{"formula": "K₂TiF₅", "sg": "Pnma", "xc": "r²SCAN+U", "V_zz at the Ti nucleus [×10²¹ V/m²]": -4.88, "titanium electric field gradient (EFG) asymmetry parameter": 0.95, "abs(C_Q) for Ti [MHz]": 29.1, "highest NQR transition frequency for Ti [MHz]": 5.63}
{"formula": "La₂FePtO₆", "sg": "P1̄", "xc": "r²SCAN+U", "V_zz at the La nucleus [×10²¹ V/m²]": -13.9, "lanthanum electric field gradient (EFG) asymmetry parameter": 0.77, "abs(C_Q) for La [MHz]": 69.4, "highest NQR transition frequency for La [MHz]": 13.9, "V_zz at the Fe nucleus [×10²¹ V/m²]": 15.3, "iron electric field gradient (EFG) asymmetry parameter": 0.13}
{"formula": "Gd2ReO5", "sg": "P4/n", "xc": "r2SCAN", "V_zz at the Gd nucleus [×10²¹ V/m²]": 19.2, "gadolinium electric field gradient (EFG) asymmetry parameter": 0.63, "abs(C_Q) for Gd [MHz]": 589, "highest NQR transition frequency for Gd [MHz]": 314}
{"formula": "AsSBr", "sg": "P2₁/c", "xc": "r²SCAN+rVV10", "V_zz at the As nucleus [×10²¹ V/m²]": -18.1, "arsenic electric field gradient (EFG) asymmetry parameter": 0.58, "abs(C_Q) for As [MHz]": 136, "highest NQR transition frequency for As [MHz]": 71.7, "V_zz at the S nucleus [×10²¹ V/m²]": -16.2, "sulfur electric field gradient (EFG) asymmetry parameter": 0.66}
{"formula": "C₆H₉BrN₄O", "sg": "P1̄", "xc": "r²SCAN+rVV10", "V_zz at the O nucleus [×10²¹ V/m²]": -13.7, "oxygen electric field gradient (EFG) asymmetry parameter": 0.79, "abs(C_Q) for O [MHz]": 8.45, "highest NQR transition frequency for O [MHz]": 2.31, "V_zz at the Br nucleus [×10²¹ V/m²]": -6.51, "bromine electric field gradient (EFG) asymmetry parameter": 0.77}
{"formula": "MnPd₁₄Zn", "sg": "Amm2", "xc": "r2SCAN", "V_zz at the Mn nucleus [×10²¹ V/m²]": 2.10, "manganese electric field gradient (EFG) asymmetry parameter": 0.86, "abs(C_Q) for Mn [MHz]": 16.7, "highest NQR transition frequency for Mn [MHz]": 4.52, "V_zz at the Zn nucleus [×10²¹ V/m²]": -1.62, "zinc electric field gradient (EFG) asymmetry parameter": 0.96}
{"formula": "Au2Zn2Sb", "sg": "I4/mmm", "xc": "r2SCAN", "V_zz at the Zn nucleus [×10²¹ V/m²]": 0.48, "zinc electric field gradient (EFG) asymmetry parameter": 0.00, "abs(C_Q) for Zn [MHz]": 1.43, "highest NQR transition frequency for Zn [MHz]": 0.428, "V_zz at the Sb nucleus [×10²¹ V/m²]": -5.18, "antimony electric field gradient (EFG) asymmetry parameter": 0.00}
{"formula": "wurtzite beryllia", "sg": "P6₃mc", "xc": "r2SCAN", "V_zz at the Be nucleus [×10²¹ V/m²]": 0.03, "beryllium electric field gradient (EFG) asymmetry parameter": 0.00, "abs(C_Q) for Be [MHz]": 0.038, "highest NQR transition frequency for Be [MHz]": 0.019, "V_zz at the O nucleus [×10²¹ V/m²]": 0.115, "oxygen electric field gradient (EFG) asymmetry parameter": 0.00, "lab value": "quadrupole coupling = 0.0394 MHz (for Be, for ⁹Be, by nuclear magnetic resonance, on a single crystal)"}
{"formula": "Sc₅Pt₄Sn", "sg": "P4/mmm", "xc": "r2SCAN", "V_zz at the Sn nucleus [×10²¹ V/m²]": -18.5, "tin electric field gradient (EFG) asymmetry parameter": 0.00}
{"formula": "TiNiPdPt", "sg": "I4̄m2", "xc": "r2SCAN", "V_zz at the Ti nucleus [×10²¹ V/m²]": -0.62, "titanium electric field gradient (EFG) asymmetry parameter": 0.00, "abs(C_Q) for Ti [MHz]": 3.72, "highest NQR transition frequency for Ti [MHz]": 0.797, "nickel electric field gradient (EFG) asymmetry parameter": 0.00}
{"formula": "tantalum(V) oxide (Ta₂O₅)", "sg": "C2", "xc": "r2SCAN", "V_zz at the Ta nucleus [×10²¹ V/m²]": -44.5, "tantalum electric field gradient (EFG) asymmetry parameter": 0.92, "abs(C_Q) for Ta [MHz]": 3408, "highest NQR transition frequency for Ta [MHz]": 664}
{"formula": "BaIrPdIn₂", "sg": "P4/nmm", "xc": "r2SCAN", "V_zz at the Ba nucleus [×10²¹ V/m²]": 0.91, "barium electric field gradient (EFG) asymmetry parameter": 0.00, "abs(C_Q) for Ba [MHz]": 5.19, "highest NQR transition frequency for Ba [MHz]": 2.60, "V_zz at the Pd nucleus [×10²¹ V/m²]": 7.86, "palladium electric field gradient (EFG) asymmetry parameter": 0.00}